Within r2SCAN+rVV10, Sr3Rh4Bi4 [I-43m] is found to have an EFG Vzz (Sr) of -11.2 ×10²¹ V/m², a (Vxx − Vyy)/Vzz at the Sr site of 0.00, an absolute value of eQV_zz/h at the strontium nucleus of 82.5 MHz, a highest ν_NQR(Sr) of 13.8 MHz, an EFG Vzz (Rh) of -0.84 ×10²¹ V/m² and a (Vxx − Vyy)/Vzz at the Rh site of 0.00.
Within r²SCAN, Ti2NiB2 [Cmmm] is found to have a calculated band gap of 0.00 eV.
orthorhombic CuTa2O6 was studied in r2SCAN shifted to the HSE06 gap, where its a-axis refractive index at 589 nm equals 2.24, its refractive index along the b axis at 589 nm equals 2.24 and its c-axis refractive index at 589 nm equals 2.12.
Within r2SCAN+rVV10, a random solid solution of TeS (S fraction 0.373) [P3121] is found to have an enthalpy of formation of 0.06 eV atom⁻¹.
Within r2SCAN+rVV10, TlCrSnS4 [Pm] is found to have a hole eff. mass (3° from ab-plane normal) of 0.51 m₀, a hole effective mass along the b axis of 1.8 m₀ and an effective hole mass along a direction 3° from the a axis of 3.5 m₀.
Within r²SCAN, Ba5PtAg [P21/m] is found to have an average partial charge on barium by Bader partitioning of 0.72 e, an average partial charge on platinum by Bader partitioning of -1.86 e and an average partial charge on silver by Bader partitioning of -1.72 e.
Within MACE-MPA-0 (machine-learned potential), MgLaNi2Al2 [P-3m1] is found to have a bulk modulus K of 68 GPa.
Within r2SCAN+rVV10, amorphous SiO2-B2O3 (molar ratio 67.5:32.5) (remark: a learned potential made the glass; the cells have voids) is found to have an average Z*(B) of 2.23 e, an average Z*(O) of -1.55 e and an average Z*(Si) of 3.20 e.
Within r²SCAN, ScIr2Si [Cmcm] is found to have a bandgap calculated with spin–orbit coupling (SOC) of 0.00 eV.
Within HSE06 + SOC, electron transport in K2(OH)Br [P21/m] is found to have a thermopower at 300 K for a doping level of 1e+18 cm⁻³ of -383 μV/K, a thermopower at 300 K for a doping level of 1e+19 cm⁻³ of -194 μV/K and a thermopower at 300 K for a doping level of 1e+20 cm⁻³ of -59 μV/K.
Sr3I5Br [P2/m] was studied in r2SCAN+rVV10, where its calculated smallest valence-to-conduction band separation at the same k-point equals 4.16 eV and its bandgap calculated with spin–orbit coupling (SOC) equals 3.98 eV.
Within PBEsol, a slab cut parallel to the (100) plane of BaZrN2 (thickness ≈ 10 Å, Sr substituted for the outermost Ba) is found to have a calculated min. direct gap of 1.249 eV.
BaPd2Cd [Pmmn] (on the lattice of BaPd2Ga) was studied in r2SCAN+SOC, where its DOS within ~0.2 eV of EF equals 0.371 states/eV per atom.
HfAlGe [Cmcm] (+1.5% biaxial strain parallel to (001)) was studied in r²SCAN, where its first-shell Hf bond distance (max.) equals 3.337 Å and its relative change in the (001) interplanar spacing equals -1.301 %.
Ru3Ga2Al [Cmmm] was studied in r²SCAN, where its bulk modulus K equals 226 GPa.
Within r²SCAN, NiPd6Cu [P4/mmm] is found to have a width of the hyperbolic region of 0.00 eV and a mean ε2 over 800–2500 nm (interband only, no Drude term) of 49.
Within r2SCAN+rVV10 with HSE06 band edges, the P-3m1 MgCl2(0001)/6H SiC(10-10) heterojunction, fit 3 is found to have a valence band offset (MgCl2 relative to SiC) of -2.67 eV and a conduction band offset (MgCl2 relative to SiC) of 1.42 eV.
Within HSE06, Nd5Mn2O12 [C2/m] (remark: 4f moments left out) is found to have a size of the largest magnetic moment inside any manganese atomic sphere of 2.63 μB and a size of the largest magnetic moment inside any oxygen atomic sphere of 0.18 μB.
Within HSE06, K2Fe2O(AsO4)2 [Pnma] is found to have a calculated band gap of 2.93 eV.
SnGeTe2 [Pnma] was studied in r2SCAN+rVV10 (remark: elastically unstable), where its elastic constant C44 equals -11.3 GPa, its elastic constant C55 equals -5.1 GPa and its elastic constant C66 equals 14.9 GPa.
NiGaV3Se8 [R3m] was studied in r²SCAN, where its K/G equals 1.76, its speed of sound (longitudinal) equals 4.31 km s⁻¹, its speed of sound (transverse waves) equals 2.45 km s⁻¹, its average sound velocity equals 2.73 km s⁻¹, its θ_Debye equals 295 K and its κph,min equals 0.68 W/m-K.
C13H11ClN2O7 [P-1] was studied in r2SCAN+rVV10, where its ΔE_hull equals 565 meV atom⁻¹, its atomization energy per atom equals 4.73 eV atom⁻¹ and its volumetric mass density equals 1.65 g/cm3.
Within r²SCAN, Na3NbO4 [P2/c] is found to have a minimum Nb–O interatomic distance of 1.89 Å and a minimum Na–O interatomic distance of 2.26 Å.
Free holes in C2H3CuN4 [P21/c] was studied in r2SCAN + SOC, where its thermopower at 600 K for a doping level of 1e+18 cm⁻³ equals 761 μV/K, its thermopower at 600 K for a doping level of 1e+19 cm⁻³ equals 562 μV/K, its thermopower at 600 K for a doping level of 1e+20 cm⁻³ equals 364 μV/K and its thermopower at 600 K for a doping level of 1e+21 cm⁻³ equals 161 μV/K.
Se_S (site 2 of 2) in AgGaS2 [Pna21] (sublattice concentration 1/16) was studied in HSE06, where its calculated largest eigenvalue gap in the neighborhood of the Fermi level equals 2.306 eV and its calculated highest occupied to lowest unoccupied eigenvalue gap equals 2.306 eV. When AgGaS2 (Pna21) is measured, the band gap is 2.81 eV (nanostructure, UV-vis absorption edge).
Ni2GaAl2 [P3m1] was studied in r²SCAN, where its enthalpy of formation equals -0.58 eV atom⁻¹.
F_S in InS [R3m] (Wyckoff position 3a (0, 0, 0.29)) was studied in HSE06, where its E(+/−) - E_VBM equals 1.30 eV and its E_CBM - E(+/−) equals 0.35 eV.
Within TASK, scheelite-type SrMoO4 [I41/a] is found to have a calculated min. direct gap of 4.625 eV.
Within r2SCAN + SOC, electron transport in In4SeS5 [Pmmn] (remark: The undoped crystal's own electrons and holes change the coefficient by 10 μV/K or more up to 10¹⁸ per cm³ at 900 K, and the second set's often at heavier doping and lower temperature too. Those values hang on the gap, and on giving electrons and holes the same relaxation time. r2SCAN usually makes a gap too narrow. HSE06 gives these bands a gap of 1.27 eV) is found to have a thermopower at 600 K for a doping level of 1e+18 cm⁻³ of -340 μV/K, a thermopower at 600 K for a doping level of 1e+19 cm⁻³ of -160 μV/K and a thermopower at 600 K for a doping level of 1e+20 cm⁻³ of -52 μV/K.
FeB-type YPt [Pnma] was studied in r²SCAN, where its enthalpy of formation equals -1.36 eV atom⁻¹. Experimentally, it has a formation enthalpy of -208 kJ/mol (powder, direct synthesis calorimetry at 1473 K).
Within r2SCAN+rVV10, against HSE06's band edges, Be_Al in AlSCl7 [Pc] is found to have a min(ET − EV, EC − ET) for the deepest defect level of 1.51 eV, a donor ionization energy of 3.03 eV and an EA − EV of the dopant of 1.51 eV.
Within LDA, Ag2Al2TeSe3 [C2] is found to have a V/N of 24.8 Å3/atom.